At the DFT (r2SCAN) level, Ca3EuCl4F4 (P4mm) shows a calculated E_g of 1.17 eV. According to HLE17, double perovskite Cs2NaBiCl6 (geometry from r2SCAN plus rVV10 nonlocal correlation) has a calculated E_g of 4.49 eV. In experiments on it, the optical gap is 3.1 eV (powder, diffuse reflectance). According to r²SCAN+U, CsMn2P6O18 (P-1) has a calculated E_g of 0.55 eV. At the hybrid DFT (HSE06) level, PbZr3 (I4/mmm) shows a calculated E_g of 0.00 eV. In the lab, PbZr3 (A15, Pm-3n) shows a band gap of 0 eV (a metal, no gap). According to LC-ωPBE, cubic spinel ZnGa2O4 (r2SCAN-optimized structure) has a calculated E_g of 9.85 eV. At the PBE0-1/3 level, MgTe (R3m) shows a calculated E_g of 4.50 eV. Experimentally, MgTe (phase not stated) has a band gap of 3.5 eV (approximate value). According to hybrid DFT (HSE06), TlCuZrF7 (Cmcm) has a calculated E_g of 4.15 eV. According to vdW-DF, Al3TiRh4 (P4/mmm) has a calculated E_g of 0.00 eV. According to r²SCAN+rVV10, SnIr2S5 (P2/m) has a calculated E_g of 1.20 eV. At the mBJ level, Cs2K2Mg4SbAs3 (I4mm) (-0.75% equibiaxial strain in (001)) shows a calculated E_g of 2.13 eV. According to hybrid DFT (HSE06), ferroelectric perovskite CdTiO3 (Pna21) has a calculated E_g of 3.82 eV. In the lab, CdTiO3 (Pnma) shows a band gap of 2.8 eV (powder, diffuse reflectance). At the DFT (r2SCAN) level, Sr2Pd4GaAs3 (P-4m2) shows a calculated E_g of 0.00 eV. At the MGGAC level, SbSeCl (R3m) shows a calculated E_g of 1.50 eV. According to DFT (r2SCAN), Mg3Cu8In (P3m1) has a calculated E_g of 0.00 eV. According to hybrid DFT (HSE06), CaMgTl2Br6 (R-3) has a calculated E_g of 4.65 eV. According to hybrid DFT (HSE06), Dy2CuGe4O12 (P-1) (remark: 4f levels left out) has a calculated E_g of 4.29 eV. According to hybrid DFT (HSE06), Zn2HfSnO6 (R3) (SL with (m, n) = (2, 2)) has a calculated E_g of 4.21 eV. At the DFT (r2SCAN) level, Cr3S4-type FeTi2S4 shows a calculated E_g of 0.00 eV. According to hybrid DFT (HSE06), Sr4AsPCl2 (P2/m) has a calculated E_g of 2.02 eV. At the r²SCAN+rVV10 level, Ca2RhSb2 (C2/m) shows a calculated E_g of 0.00 eV. According to hybrid DFT (HSE06), Be2Zn3SSe4 (R3m) has a calculated E_g of 3.07 eV. According to r²SCANh, orthorhombic SiSe2 (Ibam) (on the r2SCAN+rVV10 structure) has a calculated E_g of 2.64 eV. Experimentally, SiSe2 (phase not stated) has a band gap of 2.4 eV. According to hybrid DFT (HSE06), YSbTe (I4/mmm) has a calculated E_g of 0.00 eV. At the DFT (r2SCAN) level, Sr2Ag6Al3 (R-3c) shows a calculated E_g of 0.00 eV. According to hybrid DFT (HSE06), Na2In2S3 (C2/m) has a calculated E_g of 2.31 eV. According to HSE06+D3, 1T-SnSe2 (P-3m1) has a calculated E_g of 1.11 eV. Measurements on it find a band gap of 1.0 eV (CdI2 type (C6), indirect). At the DFT (r2SCAN) level, NaV3O6 (P63/m) shows a calculated E_g of 0.00 eV. According to PBEsol+DMFT, HfNbTe4 (P-3m1) has a calculated E_g of 0.00 eV. At the hybrid DFT (HSE06) level, Nd2Cu2O5 (Pbam) (remark: 4f levels left out) shows a calculated E_g of 3.21 eV. At the hybrid DFT (HSE06) level, BaLa2Fe2O7 (I4/mmm) shows a calculated E_g of 3.73 eV. At the DFT (r2SCAN) level, 1T-HfTe2 (-3.6% equibiaxial strain in (0001)) shows a calculated E_g of 0.00 eV. At the DFT (r2SCAN) level, LaMoN3 (R3c) shows a calculated E_g of 1.43 eV.